DFT results

Crystal & Symmetry & System & Theory & Volume [Å³/atom] & experimental value \\
\hline
Zr-Ti-Ir compound Zr$_2$TiIr$_2$ & No. 71 & - & r²SCAN & 18.6 & - \\
BrCsIK & No. 160 & +2% uniaxial strain along [0001] & MS2 & 46.9 & - \\
PtGe$_2$ (platinum germanide) & No. 58 & - & r2SCAN+rVV10 & 17.5 & volume 17.39 Å³/atom (diffraction) \\
HfTiO4 & P4/nmm & - & r²SCAN & 10.0 & - \\